Task: estimate the r2SCAN+U result for KNiAl2(PO4)3·2H2O [C2/c, monoclinic].
Answer: vibrational entropy (50 K) 28 J/(mol K), vibrational entropy (100 K) 92 J/(mol K), vibrational entropy (200 K) 235 J/(mol K), vibrational entropy (298 K) 365 J/(mol K), vibrational entropy (600 K) 670 J/(mol K) and vibrational entropy (1000 K) 943 J/(mol K)

Q: What does r2SCAN+rVV10 give for DyCl3 [Cmcm]?
A: The isochoric heat capacity (50 K) is 26.8 J/(mol K), the isochoric heat capacity (100 K) is 61.2 J/(mol K), the isochoric heat capacity (200 K) is 86.8 J/(mol K), the isochoric heat capacity (298 K) is 93.6 J/(mol K), the isochoric heat capacity (600 K) is 98.0 J/(mol K) and the isochoric heat capacity (1000 K) is 99.2 J/(mol K).
Experiment gives DyCl3 (C2/m) a heat capacity of 100 J/(mol K) (298 K).

Q: What does r²SCAN give for CuAu9In2 [P4/mmm, tetragonal]?
A: The energy above hull is 25 meV/atom, the cohesive energy is 3.37 eV/atom, the states at Fermi level is 0.29 per eV per atom, the unenhanced Sommerfeld coefficient is 8.3 mJ/(mol K²), the density is 16.2 g/cm³ and the formation energy with spin-orbit coupling is -0.083 eV/atom.

Q: What does r²SCAN give for Pd3Sn in which Ag and Pb respectively replace 6 of 15 Pd and 2 of 5 Sn atoms (remark: it fails the test of stability)?
A: The volume change on forming from the elements is -8.67 %, the heat of formation is -0.262 eV/atom and the energy above competing phases is 0.075 eV/atom.

Q: What does PBEsol give for ordered Al0.25In0.75P [Cm, monoclinic]?
A: The mean linear thermal expansion coefficient at 300 K is 3.306 10⁻⁶/K, the mean Grüneisen parameter at 300 K is 0.460, the heat capacity at constant pressure at 300 K is 44.40 J/(mol K) and the entropy at 298.15 K is 59.62 J/(mol K).

Task: estimate the r²SCAN result for Ru3Ir5 [Cmmm, orthorhombic].
Answer: energy above hull 11 meV/atom, cohesive energy 6.85 eV/atom, states at Fermi level 0.95 per eV per atom, unenhanced Sommerfeld coefficient 17.92 mJ/(mol K²), density 18.84 g/cm³ and formation energy with spin-orbit coupling -0.046 eV/atom

Task: estimate the r²SCAN result for Cu10Sb3 with Ni on 4 of 20 Cu sites.
Answer: volume change on forming from the elements -13.2 %, heat of formation 0.0331 eV/atom and energy above competing phases 0.11 eV/atom

Task: estimate the r²SCAN result for RhH (rhodium monohydride) [Fm-3m, cubic].
Answer: energy above hull 73 meV/atom, cohesive energy 3.84 eV/atom, states at Fermi level 0.50 per eV per atom, unenhanced Sommerfeld coefficient 2.36 mJ/(mol K²) and density 10.63 g/cm³

Q: What does r2SCAN+rVV10 give for Rb2P2S6 [Immm]?
A: The vibrational entropy (50 K) is 57 J/(mol K), the vibrational entropy (100 K) is 134 J/(mol K), the vibrational entropy (200 K) is 250 J/(mol K), the vibrational entropy (298 K) is 331 J/(mol K), the vibrational entropy (600 K) is 492 J/(mol K) and the vibrational entropy (1000 K) is 616 J/(mol K).

Task: estimate the PBEsol result for rock-salt CsBr [Fm-3m].
Answer: mean linear thermal expansion coefficient at 300 K 38.15 10⁻⁶/K, mean Grüneisen parameter at 300 K 1.641, heat capacity at constant pressure at 300 K 52.32 J/(mol K) and entropy at 298.15 K 116.90 J/(mol K)
As measured, CsBr (CsCl structure, Pm-3m) has a Grüneisen parameter of 2.031 (293 K). As measured, CsBr (Pm-3m) has a heat capacity of 52.9 J/(mol K) (298 K) and a standard entropy of 117 J/(mol K) (298 K). As measured, CsBr (cubic, Pm-3m) has a linear thermal expansion coefficient of 47 10⁻⁶/K (273 K).

Q: What does r²SCAN give for B2 nickel monoaluminide (NiAl) [Pm-3m, cubic]?
A: The mean linear thermal expansion coefficient at 300 K is 10.58 10⁻⁶/K, the mean Grüneisen parameter at 300 K is 1.853, the heat capacity at constant pressure at 300 K is 45.52 J/(mol K) and the entropy at 298.15 K is 49.96 J/(mol K).
Measurements on it find a linear thermal expansion coefficient of 13.5 10⁻⁶/K (polycrystal, 293 to 473 K, push-rod dilatometry), a heat capacity of 45.9 J/(mol K) (300 K) and a standard entropy of 54.1 J/(mol K) (cubic, 298 K).

Task: estimate the r²SCAN result for AgZnF3 [R-3, rhombohedral].
Answer: isochoric heat capacity (50 K) 34.5 J/(mol K), isochoric heat capacity (100 K) 67.0 J/(mol K), isochoric heat capacity (200 K) 100.5 J/(mol K), isochoric heat capacity (298 K) 112.0 J/(mol K), isochoric heat capacity (600 K) 121.5 J/(mol K) and isochoric heat capacity (1000 K) 123.5 J/(mol K)